Computed values

Cs<sub>3</sub>RbAu<sub>6</sub>S<sub>5</sub> in P31m was studied in HSE06 hybrid DFT, where its calculated band gap equals 3.1 eV.
RbNaPuO<sub>3</sub> in P2<sub>1</sub>/m was studied in HSE06 hybrid DFT, where its calculated band gap equals 3.2 eV.
Within HSE06 hybrid DFT, C<sub>12</sub>H<sub>12</sub>O<sub>4</sub> in C2/m is found to have a calculated band gap of 6.0 eV.
Within G0W0 with spin-orbit coupling, Li<sub>2</sub>W<sub>4</sub>O<sub>8</sub>I<sub>3</sub>Br<sub>7</sub> in P-1 is found to have a calculated band gap of 1.6 eV.
Na3LiGa4C4 in P-6m2 was studied in HSE06 hybrid DFT, where its calculated band gap equals 0.6 eV.
Pt<sub>8</sub>PdAl<sub>2</sub> in C2/m was studied in TM, where its calculated band gap equals 0.0 eV.
Within HSE06 hybrid DFT, Sc<sub>4</sub>InN<sub>3</sub> in P6<sub>3</sub>/mmc is found to have a calculated band gap of 0.0 eV.
Within r2SCAN meta-GGA, BiRuSe in P2<sub>1</sub>/c is found to have a calculated band gap of 0.5 eV.
RbPu<sub>2</sub>F<sub>8</sub> in C2/m was studied in r2SCAN meta-GGA, where its calculated band gap equals 0.0 eV.
Within r2SCAN+rVV10, CrP<sub>2</sub>Se<sub>6</sub> in R3 is found to have a calculated band gap of 0.0 eV.
Within r2SCAN meta-GGA, Sc<sub>2</sub>CuAl<sub>3</sub> in R-3m is found to have a calculated band gap of 0.0 eV.
MgAg<sub>2</sub> in P-3m1 (spin-paired calculation) was studied in r2SCAN meta-GGA, where its calculated band gap equals 0.0 eV.
Within HSE06 hybrid DFT, Hf2FeIr3 in Cmmm is found to have a calculated band gap of 0.0 eV.
Within HSE06 hybrid DFT, SrMg<sub>2</sub>Ti<sub>2</sub>O<sub>7</sub> in Imm2 is found to have a calculated band gap of 3.8 eV.
GeGa<sub>2</sub>O<sub>4</sub> in Ama2 was studied in HSE06 hybrid DFT, where its calculated band gap equals 4.7 eV.
Within TM, MnCo<sub>2</sub>Ge in Fm-3m (ε<sub>biax</sub> = +2% in the (111) plane, all other strains zero) is found to have a calculated band gap of 0.0 eV. Measurements on unstrained MnCo2Ge (L21 Heusler, Fm-3m) find a band gap of 0 eV (metallic, no gap).
foordite SnNb<sub>2</sub>O<sub>6</sub> (geometry optimized with r2SCAN) was studied in r2SCAN0, where its calculated band gap equals 3.4 eV. In experiments on it, the optical gap is 2.3 eV (powder, diffuse reflectance).
Cu2Cr3NbS8 in Pmna was studied in HSE06 hybrid DFT, where its calculated band gap equals 0.4 eV.
Within DD-r2SCANH with spin-orbit coupling, MgAl<sub>2</sub>GeN<sub>4</sub> in Pmn2<sub>1</sub> is found to have a calculated band gap of 5.8 eV.
Within HSE06 hybrid DFT, Na<sub>3</sub>In<sub>3</sub>IrO<sub>8</sub> in R-3m is found to have a calculated band gap of 1.4 eV.
BiPS<sub>4</sub> in Ibca was studied in HSE06 hybrid DFT, where its calculated band gap equals 2.5 eV.
DyTaN<sub>2</sub> in Pnma was studied in r2SCAN meta-GGA (remark: 4f levels left out), where its calculated band gap equals 0.0 eV.
C<sub>8</sub>H<sub>28</sub>Cu<sub>2</sub>N<sub>12</sub>O<sub>6</sub>S<sub>6</sub> in P-1 was studied in HSE06 hybrid DFT, where its calculated band gap equals 3.3 eV.
Within HSE06 hybrid DFT, CaCu<sub>2</sub>F<sub>12</sub> in P-4m2 is found to have a calculated band gap of 2.1 eV.